First-principles data

Formula & Space group & Case & Method & Remark & Mean atomic volume [Å³ per atom] & experiment \\
\hline
orthorhombic CuGaZrSe3 & Cmcm & - & r2SCAN & - & 22.1 & - \\
rhombohedral As2Se3 & R-3m & - & r2SCAN+D3(BJ) & - & 22.9 & As2Se3 (P21/c): volume 25.93 Å³/atom (diffraction) \\
cubic Li2CaSi & F-43m & - & PBEsol & - & 19.3 & - \\
tetragonal NaCoO2 & P4/nmm & - & rev-vdW-DF2+U & not the ground state & 12.7 & - \\
monoclinic Ba20RhRu11O48 & Pm & - & r2SCAN & - & 15.9 & - \\
hexagonal Ti4C3S & P6_3/mmc & - & r2SCAN & - & 11.3 & - \\
trigonal Pb3SnCd2Te6 & P-3m1 & P-3m1 site ordering, fraction of unlike pairs = 0% & HSE06 & - & 31.9 & - \\
rhombohedral MgAl2S4 & R-3m & - & r2SCAN+D3(BJ) & - & 20.3 & MgAl2S4 (Pnma): volume 19.10 Å³/atom (diffraction) \\